Calculated properties

PtSe2 on MoSTe; HSE06 with r2SCAN's spin-orbit shift; calculated band gap Eg of MoSTe 1.49 eV; calculated band gap Eg of PtSe₂ 1.74 eV
orthorhombic ScFeAl [Amm2, orthorhombic]; r²SCAN; ρ_calc 4.36 g/cc; decomposition energy (negative if stable) 1 meV/atom; cohesion energy 4.46 eV per atom; density of states at the Fermi energy 0.40 per eV per atom
monoclinic Ba₂SnOF₆ [Cc, monoclinic]; HSE06; ε∞ 2.44; optical refractive index 1.56; optical birefringence 0.043; below-gap reflectance 0.048; electronic contribution to the polarizability 12.4 Å³ per formula unit
hexagonal Ta₂V₃Si [P6₃/mmc, hexagonal]; r²SCAN; atomic volume 14.6 A^3/atom
BiCuO2 [P63/mmc], on the lattice of YCuO2; r²SCAN; lowest Γ-point phonon frequency excluding acoustic modes (imaginary reported as negative) -28.41 1/cm
monoclinic YIrSi [P2₁/c, monoclinic]; r²SCAN; ΔEf -1.12 eV per atom
Aem2 Ta₃S₂(010) on a Pm3̄m MgAg(110) substrate; r2SCAN+rVV10; W_sep 0.75 J/m^2; d_min (film–substrate) 2.44 Å; work function of Ta₃S₂ minus that of MgAg 0.74 eV
B2 YbAu; r²SCAN; atomic volume 22.6 A^3/atom [expt.: volume = 23.02 Å³/atom (diffraction)]
Y3Pt2In3 [P-62m]; r²SCAN; ΔEf -1.00 eV per atom
K2TbErTe4 [P2/m]; r2SCAN+rVV10 shifted to the HSE06 gap (remark: 4f levels left out); calculated absorption onset energy minus bandgap 0.97 eV; absorption threshold for vertical transitions at α = 10 μm⁻¹ 2.95 eV; direct-transition absorption coefficient α(589 nm) 0.022 per μm; theoretical maximum power conversion efficiency of a 0.5 μm thick solar cell from direct absorption 4.8 %
tetragonal Na₂LiBe₂H₇ [P4̄2₁m, tetragonal]; r2SCAN shifted to the HSE06 gap; absorption threshold for vertical transitions at α = 1 μm⁻¹ 6.45 eV; calculated absorption onset energy minus bandgap 0.50 eV; absorption threshold for vertical transitions at α = 10 μm⁻¹ 6.55 eV; direct-transition absorption coefficient α(589 nm) 0.00 per μm; theoretical maximum power conversion efficiency of a 0.5 μm thick solar cell from direct absorption 0.0 %
orthorhombic Ba₄AuZn₂ [Cmcm, orthorhombic]; r²SCAN; electric field gradient Vzz at Zn -4.48 ×10²¹ V/m²; EFG asymmetry parameter η at the Zn site 0.97; absolute value of the nuclear quadrupole coupling constant of zinc 13.2 MHz; highest-frequency Zn NQR line 3.51 MHz
rhombohedral LaFe₃IrSb₁₂ [R3̄, rhombohedral], temperature: 300; r²SCAN; phonon thermal conductivity along the c axis at room temperature from r2SCAN Boltzmann transport calculations 3.37 W/m·K
CaPd2Ge [Pnma]; r²SCAN; average volume of calcium atoms by Bader partitioning 13.2 Å³; average volume of palladium atoms by Bader partitioning 21.7 Å³; average volume of germanium atoms by Bader partitioning 17.2 Å³
tetragonal Ba₃VO₅ [I4/mcm, tetragonal]; r2SCAN+U; K0 77 GPa
orthorhombic Ni₅PtZn₆ [Cmmm, orthorhombic]; r²SCAN; lightness (L*) 80; a* -1; CIELAB b* 11; C* 11